rhombohedral Ni3S2: theory against experiment

### Volume
| source | value | notes |
|---|---|---|
| expt. | 13.50 Å³/atom | diffraction |
| expt. | 13.60 Å³/atom | diffraction |
| PET-MAD-S 1.6 (machine-learned potential) | 13.14 Å³/atom | calculated |
| r2SCAN+D4 | 13.01 Å³/atom | calculated |
| optB86b-vdW | 13.22 Å³/atom | calculated |
| vdW-DF3-opt2 | 13.21 Å³/atom | calculated |
| revPBE | 13.79 Å³/atom | calculated |
| DFT (PBEsol) | 12.85 Å³/atom | calculated |
| OFR2 | 13 Å³/atom | calculated |
| DFT (PBE) | 13.49 Å³/atom | calculated |
| r2SCAN meta-GGA | 13.13 Å³/atom | calculated |
| DFT-LDA | 12.46 Å³/atom | calculated |
| BEEF-vdW | 13.79 Å³/atom | calculated |
| PBE0 | 13.07 Å³/atom | calculated |
| HSE06 hybrid DFT | 13.08 Å³/atom | calculated |
| BLYP | 14.45 Å³/atom | calculated |

### Cohesive energy
| source | value | notes |
|---|---|---|
| expt. | 4.3 eV per atom | - |
| DFT (PBE) | 4.45 eV/atom | calculated |
| r2SCAN meta-GGA | 4.41 eV/atom | calculated |
| r2SCAN+rVV10 | 4.62 eV/atom | calculated |
| RPA, on the r2SCAN structure | 3.99 eV/atom | calculated |

### Entropy at 300 K
| source | value | notes |
|---|---|---|
| expt. | 133.9 J/(mol K) | standard entropy, heazlewoodite, 298.15 K |
| expt. | 32 cal/(mol K) | standard entropy, 298 K, includes extrapolation below 51 K, low-temperature calorimetry |
| expt. | 32.01 cal/(mol K) | standard entropy, α, 298 K |
| expt. | 133.2 J/(mol K) | standard entropy, 298.15 K, evaluated compilation |
| PET-OMAD-S (machine-learned potential) | 120.9 J/(K mol Ni3S2) | calculated |
| DFT (PBEsol) | 122 J/(K mol Ni3S2) | calculated |